Task: estimate the r2SCAN+U, quasi-harmonic to first order, at constant pressure, with the electrons' part, if any result for Be3Fe2Si6O18 (space group P6/mcc).
Answer: heat capacity at constant pressure at 300 K (r2SCAN+U) 444 J/(mol K)

Task: estimate the r2SCAN+U, quasi-harmonic to first order, at constant pressure, with the electrons' part, if any result for Gd3CuO6 (space group P-1).
Answer: heat capacity at constant pressure at 300 K (r2SCAN+U) 204 J/(mol K)

Task: estimate the r2SCAN+U, quasi-harmonic to first order, at constant pressure, with the electrons' part, if any result for gamma-Fe2SiO4 (space group Fd-3m).
Answer: heat capacity at constant pressure at 300 K (r2SCAN+U) 127.4 J/(mol K)
In experiments on it, the heat capacity is 131.1 J/(mol K) (298 K, PPMS relaxation calorimetry).

Q: What does r2SCAN+U, quasi-harmonic to first order, at constant pressure, with the electrons' part, if any give for wolframite-type MgWO4?
A: The heat capacity at constant pressure at 300 K (r2SCAN+U) is 109.2 J/(mol K).
In the lab, it shows a heat capacity of 109.14 J/(mol K) (monoclinic, 298.15 K).

Task: estimate the r2SCAN+U+rVV10, quasi-harmonic to first order, at constant pressure, with the electrons' part, if any result for K2Mn3Br8 (space group R-3m).
Answer: heat capacity at constant pressure at 300 K (r2SCAN+U) 322 J/(mol K)

Q: What does r2SCAN+U, quasi-harmonic to first order, at constant pressure, with the electrons' part, if any give for delafossite CuFeO2 (space group R-3m)?
A: The heat capacity at constant pressure at 300 K (r2SCAN+U) is 79.6 J/(mol K).
In the lab, it shows a heat capacity of 80 J/(mol K) (298 K).

Q: What does r2SCAN+U, quasi-harmonic to first order, at constant pressure, with the electrons' part, if any give for BaSrTh2V4O12 (space group Pm)?
A: The heat capacity at constant pressure at 300 K (r2SCAN+U) is 404 J/(mol K).

Q: What does r2SCAN+U, quasi-harmonic to first order, at constant pressure, with the electrons' part, if any give for Er2Mo2O7 (space group I41/a)?
A: The heat capacity at constant pressure at 300 K (r2SCAN+U) is 220 J/(mol K).

Task: estimate the r2SCAN+U, quasi-harmonic to first order, at constant pressure, with the electrons' part, if any result for BaCu2O4 (space group C2/m).
Answer: heat capacity at constant pressure at 300 K (r2SCAN+U) 136.5 J/(mol K)

Q: What does r2SCAN+U, quasi-harmonic to first order, at constant pressure, with the electrons' part, if any give for Li5Cr2V5O12 (space group P1)?
A: The heat capacity at constant pressure at 300 K (r2SCAN+U) is 456 J/(mol K).

Q: What does r2SCAN+U, quasi-harmonic to first order, at constant pressure, with the electrons' part, if any give for Ca2MnTiO6 (space group P2_1/c)?
A: The heat capacity at constant pressure at 300 K (r2SCAN+U) is 195 J/(mol K).